First-principles data

LaCrPuO6 in P-31c by r²SCAN -> computed minimum vertical gap between the valence and conduction bands 0.52 eV
Zr4PdPt3 in Pm by r²SCAN -> stiffness coefficient c44 69.9 GPa, stiffness coefficient c55 30.8 GPa, stiffness coefficient c66 77.8 GPa, stiffness coefficient c15 0.0 GPa, stiffness coefficient c25 -0.4 GPa, stiffness coefficient c35 -1.4 GPa
Cs2NiPu3O12 in P-1 by r²SCAN+U -> hull distance 47 meV per atom, mass density 6.71 g/cc
Ag2TeO4 in Pbam by r²SCAN -> DOS at EF 0.035 per eV per atom
PrMg12 in I4/mmm by r²SCAN -> V/N 24.0 Å^3/atom; vs lab value: volume = 24.59 Å³/atom (diffraction)
Im-3m Li(111) on top of I4/mcm Ta2Si(112) by r²SCAN+rVV10 -> interfacial work of separation 2.27 J/m², shortest distance across the interface 2.49 Å, work function difference (Li minus Ta2Si) -1.23 eV
NaInAl2Br8 in P-3m1 by r²SCAN+rVV10 -> hull distance 63 meV per atom, E_coh 3.16 eV/atom, mass density 3.12 g/cc
Fe in Fm-3m by HISS (remark: doubtful) -> total spin moment per cell 77.6 Bohr magnetons
ordered In0.25Al0.75As in Amm2, on the lattice of InAl3P4 by HSE06 -> computed band gap 1.65 eV
La2Pt4CuGe3 in P-4m2 by r²SCAN -> electronic density of states N(EF) with SO coupling 0.44 per eV per atom
K2CrF6 in P63mc by r²SCAN+U shifted to the HSE06 gap -> n∞ 1.53, high-frequency dielectric constant ε∞ 2.34, index of refraction n for 589 nm light 1.55, zero-frequency electronic birefringence Δn(0) 0.012, birefringence at a wavelength of 589 nm 0.013, Abbe's number 38
SrF in Fddd by r²SCAN -> Sr 4d contribution to N(EF) in states per eV per Sr atom 0.43, F 2p contribution to N(EF) in states per eV per F atom 0.013
Sc6IrCu5 in Cmmm by r²SCAN -> average Sc Bader charge 1.52 e, average Ir Bader charge -2.35 e, average Cu Bader charge -1.35 e
TiMoPtCu in Pmmm by r²SCAN -> mass density 11.61 g/cc, mean nearest-neighbor separation 2.688 Å, cell parameter a 3.710 Å, b lattice parameter 3.889 Å, c-axis lattice parameter 3.988 Å, avg. NN distance at the Mo site (12 neighbors) 2.732 Å
ordered Cd0.5Zn0.5Se in I-42d, Cd-site In (In_{Cd}), in the growth that favours it most by r²SCAN+rVV10 with HSE06 band edges -> defect formation energy E^f for a mid-gap Fermi level -0.21 eV
Zn3Sn2O7 in Cmc21 by r²SCAN -> peak center of the strongest Raman line 611 cm⁻¹, percentage of the total Raman spectral area in the strongest line 18, Raman efficiency of the strongest peak 52 ×10⁻⁹ per cm per sr, combined scattering efficiency of all Raman-active modes 290 ×10⁻⁹ per cm per sr, average electronic contribution to the dielectric constant 4.42